compound	symmetry	case	theory	remark	result	experiment
hexagonal Zr6RhBi2	P-62m	-	r²SCAN	-	E_hull 0.0 meV atom⁻¹; cohesive energy 5.43 eV per atom; N(EF) 0.61 per eV per atom; γ_band 13.05 mJ/(mol K²); mass density 8.73 g/cc; DFT+SOC formation energy -0.502 eV per atom	-
Eu2NiRhIn4	Amm2	-	r²SCAN	-	E_hull 13 meV atom⁻¹; cohesive energy 3.57 eV per atom; N(EF) 0.72 per eV per atom; γ_band 13.52 mJ/(mol K²); mass density 8.54 g/cc	-
glassy GeSiS (atomic ratio Ge:Si:S = 10:5:85)	-	-	r²SCAN+rVV10	a learned potential made the glass	phonon contribution to the entropy at 300 K 3.73 k_B per atom; E_ZPE 45.2 meV atom⁻¹	-
tetragonal MgCu5Al2	I41/amd	-	r²SCAN	-	E_hull 59 meV atom⁻¹; cohesive energy 3.72 eV per atom; N(EF) 0.23 per eV per atom; γ_band 4.40 mJ/(mol K²); mass density 6.35 g/cc	-
Sr3CaFe4O12	Amm2	-	r²SCAN	-	E_hull 10 meV atom⁻¹; cohesive energy 5.28 eV per atom; N(EF) 0.18 per eV per atom; γ_band 8.6 mJ/(mol K²); mass density 5.40 g/cc	-
tetragonal Fe3GaAl2	P4/mmm	biaxially strained by -2.4% in the (001) plane	PBEsol+DMFT	-	Sommerfeld parameter γ 34.992 mJ/(mol K²)	-
monoclinic CrTiO2N	Cc	-	r²SCAN, quasi-harmonic to first order, at constant pressure, with the electrons' part, if any	-	constant-pressure heat capacity Cp at 300 K computed with the r2SCAN functional 91.0 J/(mol K)	-
hexagonal HoFe3B2	P6/mmm	-	PBEsol+DMFT	-	Sommerfeld parameter γ 40.980 mJ/(mol K²)	-
TiFe4P2	P42/mnm	-	r²SCAN	-	E_hull 96 meV atom⁻¹; cohesive energy 4.79 eV per atom; N(EF) 0.64 per eV per atom; γ_band 10.57 mJ/(mol K²); mass density 6.44 g/cc	-
Mg8Pt2Cu	C2/m	-	r²SCAN	-	E_hull 50 meV atom⁻¹; cohesive energy 3.06 eV per atom; N(EF) 0.35 per eV per atom; γ_band 8.9 mJ/(mol K²); mass density 5.29 g/cc; DFT+SOC formation energy -0.412 eV per atom	-
orthorhombic MnPt6Zn5	Cmmm	-	r²SCAN	-	E_hull 7 meV atom⁻¹; cohesive energy 4.37 eV per atom; N(EF) 0.24 per eV per atom; γ_band 6.7 mJ/(mol K²); mass density 15.05 g/cc; DFT+SOC formation energy -0.616 eV per atom	-
tetragonal MnRhSn4	I422	-	r²SCAN	-	E_hull 63 meV atom⁻¹; cohesive energy 3.78 eV per atom; N(EF) 0.32 per eV per atom; γ_band 4.50 mJ/(mol K²); mass density 8.68 g/cc; DFT+SOC formation energy -0.153 eV per atom	-
hexagonal Sc2S	P63/mmc	-	r²SCAN	-	E_hull 70 meV atom⁻¹; cohesive energy 5.02 eV per atom; N(EF) 0.67 per eV per atom; γ_band 4.77 mJ/(mol K²); mass density 3.26 g/cc	-
monoclinic Mg3MoN4	C2/m	-	r²SCAN	-	constant-volume heat capacity at 50 K 10.4 J/(mol K); constant-volume heat capacity at 100 K 43.2 J/(mol K); constant-volume heat capacity at 200 K 105.6 J/(mol K); constant-volume heat capacity at 298 K 141.6 J/(mol K); constant-volume heat capacity at 600 K 180.8 J/(mol K); constant-volume heat capacity at 1000 K 192.0 J/(mol K)	-
tetragonal Ir3Co4Rh	P4mm	-	PBEsol+DMFT	-	Sommerfeld parameter γ 109.52 mJ/(mol K²)	-
glassy Ga–Zn–O (31.9 at.% Ga, 10.1 at.% Zn and 58 at.% O)	-	-	r²SCAN+rVV10	a learned potential made the glass	phonon contribution to the entropy at 300 K 2.43 k_B per atom; E_ZPE 68.7 meV atom⁻¹	-
orthorhombic Cs2LiTlBi2	Ibam	-	r²SCAN+rVV10	-	E_hull 12 meV atom⁻¹; cohesive energy 2.25 eV per atom; N(EF) 0.06 per eV per atom; γ_band 0.84 mJ/(mol K²); mass density 6.37 g/cc; DFT+SOC formation energy -0.497 eV per atom	-
monoclinic TlErP2Se6	P21	-	r²SCAN+rVV10	-	constant-volume heat capacity at 50 K 103 J/(mol K); constant-volume heat capacity at 100 K 166 J/(mol K); constant-volume heat capacity at 200 K 212 J/(mol K); constant-volume heat capacity at 298 K 229 J/(mol K); constant-volume heat capacity at 600 K 244 J/(mol K); constant-volume heat capacity at 1000 K 247 J/(mol K)	-
hexagonal MgRuO3	P6322	-	PBEsol+DMFT	-	Sommerfeld parameter γ 25.265 mJ/(mol K²)	-
tetragonal GaCrSbO6	P42nm	-	r²SCAN+U	-	vibrational entropy at 50 K 4.5 J/(mol K); vibrational entropy at 100 K 25.2 J/(mol K); vibrational entropy at 200 K 83.7 J/(mol K); vibrational entropy at 298 K 140.4 J/(mol K); vibrational entropy at 600 K 270.0 J/(mol K); vibrational entropy at 1000 K 378.0 J/(mol K)	-
orthorhombic HfIrCu	Cmcm	-	r²SCAN	-	E_hull 27 meV atom⁻¹; cohesive energy 6.47 eV per atom; N(EF) 0.58 per eV per atom; γ_band 4.08 mJ/(mol K²); mass density 14.97 g/cc; DFT+SOC formation energy -0.675 eV per atom	-
Ca2RhZn3	P63/mmc	(10-10) surface, 9.2 Å film	PBEsol+DMFT	-	Sommerfeld parameter γ 6.198 mJ/(mol K²)	-
cubic PdSn2	Fm-3m	-	PBEsol+DMFT	-	Sommerfeld parameter γ 2.778 mJ/(mol K²)	PdSn2 (I41/acd): Sommerfeld coefficient 5.13 mJ/(mol K²) (at low temperatures, from the heat capacity, on a single crystal)
orthorhombic SrMgAgAl2	Imm2	-	r²SCAN	-	E_hull 22 meV atom⁻¹; cohesive energy 2.96 eV per atom; N(EF) 0.45 per eV per atom; γ_band 5.25 mJ/(mol K²); mass density 3.89 g/cc	-
cubic Ta2VMo	Fm-3m	-	r²SCAN	-	E_hull 58 meV atom⁻¹; cohesive energy 6.66 eV per atom; N(EF) 0.78 per eV per atom; γ_band 7.36 mJ/(mol K²); mass density 12.81 g/cc; DFT+SOC formation energy -0.120 eV per atom	-
tetragonal SrGdBi	I4/mmm	-	PBEsol, harmonic	-	top-to-bottom frequency ratio of the lowest-lying gap in the PBEsol phonon spectrum (1 when there is no gap) 1; E_ZPE from PBEsol phonons 15.1 meV atom⁻¹; PBEsol vibrational entropy S_vib at 298 K 149.7 J/(mol K)	-
orthorhombic NiAg8In5	Amm2	-	PBEsol+DMFT	-	Sommerfeld parameter γ 13.71 mJ/(mol K²)	-
glassy GeTe (atomic ratio Ge:Te = 41:59)	-	-	r²SCAN+rVV10	a learned potential made the glass	phonon contribution to the entropy at 300 K 5.58 k_B per atom; E_ZPE 20.4 meV atom⁻¹	-
tetragonal Ti5Co3	P4/mmm	at 9 GPa	PBEsol+DMFT	-	Sommerfeld parameter γ 24.664 mJ/(mol K²)	-
KRh2P2	I4/mmm	(100) surface, 3.9 Å film	PBEsol+DMFT	-	Sommerfeld parameter γ 6.285 mJ/(mol K²)	-
perovskite GdTiO3	-	-	r²SCAN+U	-	constant-volume heat capacity at 50 K 15.0 J/(mol K); constant-volume heat capacity at 100 K 40.0 J/(mol K); constant-volume heat capacity at 200 K 80.0 J/(mol K); constant-volume heat capacity at 298 K 99.5 J/(mol K); constant-volume heat capacity at 600 K 117.5 J/(mol K); constant-volume heat capacity at 1000 K 122.0 J/(mol K)	-
NbPt	Pmma	-	PBEsol+DMFT	-	Sommerfeld parameter γ 3.988 mJ/(mol K²)	-